r2SCAN with HSE06 band edges run on orthorhombic AgInS₂, terbium-on-silver substitution (remark: further charges may be stable; 4f levels left out) finished: (2+/+) thermodynamic transition level above the valence band edge = 1.51 eV, (2+/+) thermodynamic transition level below the conduction band edge = 0.10 eV, (+/0) thermodynamic transition level above the valence band edge = 1.58 eV, (+/0) thermodynamic transition level below the conduction band edge = 0.02 eV
r2SCAN run on Sr₆TaO₈(110) surface (space group Fm-3m), terminated by half a layer of Sr over 2 O finished: γ_surf = 0.62 J/m^2
r2SCAN with spin–orbit coupling run on BaGa2B2O7 (space group Cmcm), holes finished: peak relaxation-time-normalized power factor at 300 K = 13 ×10¹⁰ W/(m K² s), peak relaxation-time-normalized power factor at 600 K = 16 ×10¹⁰ W/(m K² s), peak relaxation-time-normalized power factor at 900 K = 17 ×10¹⁰ W/(m K² s)
r2SCAN run on Pb₂IrO₆ (space group Pnnm) finished: largest sphere-integrated spin magnetisation = 0.51 μB, energy difference E_non-AM − E_AM between the most stable non-altermagnetic and altermagnetic orders = -2.7 meV per magnetic atom
r2SCAN run on SrCa₂V₂O₈ (space group R-3) finished: magnitude of the Ca quadrupole coupling constant = 2.16 MHz, highest ν_NQR(Ca) = 0.462 MHz, V_zz(V) = -0.26 ×10²¹ V/m², η_Q(V) = 0.00, magnitude of the V quadrupole coupling constant = 0.323 MHz, highest ν_NQR(V) = 0.069 MHz
HSE06 run on sapphire (Al₂O₃), carbon–carbon defect pair (C_{Al}–C_{Al}) (remark: the host may rearrange around C_Al–C_Al(0); C_Al–C_Al(0) may not be converged) finished: metastable (+/0) thermodynamic transition level above the valence band edge = 1.06 eV, metastable (+/0) thermodynamic transition level below the conduction band edge = 7.04 eV, metastable (0/−) thermodynamic transition level above the valence band edge = 5.75 eV, metastable (0/−) thermodynamic transition level below the conduction band edge = 2.36 eV
r2SCAN+rVV10 run on cubic Cu(111) covered by cubic InTe(100), lattice match 3 finished: ideal work of separation (W_sep) = 1.65 J/m^2, shortest interatomic distance across the interface = 2.65 Å, contact potential difference Φ(InTe) − Φ(Cu) = -0.492 eV
r2SCAN run on AgPuF6 (space group P-31c) finished: mean atomic volume = 18.1 A^3/atom
r2SCAN run on LiNbIr8 (space group Cm) finished: magnetization M = 0.00 μB/atom
r2SCAN run on Sc₄Ru₂PdIn (space group R-3m) finished: modulus of rigidity (G) = 42.9 GPa, Young's modulus of elasticity = 115 GPa, Poisson's ratio ν = 0.35, D_calc = 6.97 g/cm3, bulk modulus (K) = 125 GPa, universal elastic anisotropy (A_U) = 0.15
r2SCAN run on TaCrGaC (space group P-3m1) finished: nearest-neighbour Cr–C distance = 2.03 Å, nearest-neighbour Ta–C distance = 2.17 Å, nearest-neighbour Cr–Ga distance = 2.73 Å
phonons at Γ and the response to a field (r2SCAN+rVV10) run on Ba3Bi4 (space group P213), temperature: 300, bands: hse06, carriers: holes, doping: 19 finished: static permittivity entered in the AMSET transport calculation = 21.8, effective POP energy = 11 meV
r2SCAN run on Ba₂AgMoO₆(110) surface (space group C2/m), terminated by Ag over BaO₂ and, on the other side, terminated by BaO₂ over O finished: average surface formation energy = 0.60 J/m^2, mean tensile surface stress τ (in-plane average) = -0.2 N/m
r2SCAN run on Mg₃HgO₄ (space group Pmn2₁) finished: Hg 5d orbital occupancy per atom = 9.9, mean energy of the filled mercury 5d states measured from the valence band edge = -4.85 eV, O 2p orbital occupancy per atom = 5.4, mean energy of the filled oxygen 2p states measured from the valence band edge = -1.67 eV
r2SCAN run on brookite TiO₂ (space group Pbca) finished: V_zz(Ti) = -1.99 ×10²¹ V/m², η_Q(Ti) = 0.92, magnitude of the Ti quadrupole coupling constant = 11.9 MHz, highest ν_NQR(Ti) = 2.32 MHz [lab value: TiO2 (I41/amd): quadrupole coupling 4.79 MHz (for Ti, for ⁴⁹Ti, at room temperature, by nuclear magnetic resonance, on a powder); TiO2 (P42/mnm): field gradient asymmetry 0.19 (for Ti, at room temperature, by nuclear magnetic resonance, on a powder)]
r2SCAN with HSE06 band edges run on Al₃BC₃ (space group P6₃cm), carbon self-interstitial finished: zero-phonon line energy E_ZPL for capture of an electron by the defect with charge -1 = 1.49 eV, d_FC (electron capture, initial charge state -1) = 0.48 eV, avg. phonon energy (e⁻ capture at q = -1) = 92 meV, Huang–Rhys factor S (lower bound, electron capture, q = -1) = 5.2, classical barrier for electron capture by multiphonon emission at a center of charge -1 = 0.53 eV, emission peak energy for radiative electron capture in charge state -1 = 1.01 eV
r2SCAN run on Zr₂TiBi (space group P4/mmm) finished: largest sphere-integrated spin magnetisation = 1.55 μB
r2SCAN run on scheelite-type YVO₄ finished: V_zz(O) = 3.09 ×10²¹ V/m², η_Q(O) = 0.58, magnitude of the O quadrupole coupling constant = 1.91 MHz, highest ν_NQR(O) = 0.543 MHz
r2SCAN run on PtCuAuIn (space group I-4m2) finished: formation energy per atom = -0.26 eV/atom
r2SCAN with HSE06 band edges run on brannerite-type CdV₂O₆, nickel-on-vanadium substitution finished: number of unpaired electrons in the +2 charge state = 3, number of unpaired electrons in the 0 charge state = 1, number of unpaired electrons in the -1 charge state = 0.00, number of unpaired electrons in the -3 charge state = 2
r2SCAN run on CaIrSn₂(001) surface (space group Cmcm), terminated by Sn over CaIr finished: outward shift δz of outer Sn atoms with respect to mid-slab = -0.11 Å
r2SCAN run on Na3Mg2SbSe6 (space group C2/m), 121Sb Mössbauer spectrum finished: Sb isomer shift relative to InSb = 1.55 mm/s, Sb quadrupole coupling constant = 0.34 mm/s, V_zz(Sb) = -0.77 ×10²¹ V/m², η_Q(Sb) = 0.37
r2SCAN run on TaRhPdPt (space group I-4m2) finished: mean atomic volume = 15.1 A^3/atom
r2SCAN run on Sc4Ir3Pd (space group P4/mmm) finished: absorption cross section per unit volume of a small sphere in water from 400 to 700 nm = 23 μm²/μm³, absorption cross section per unit volume of a small sphere in water from 700 to 1350 nm = 4.1 μm²/μm³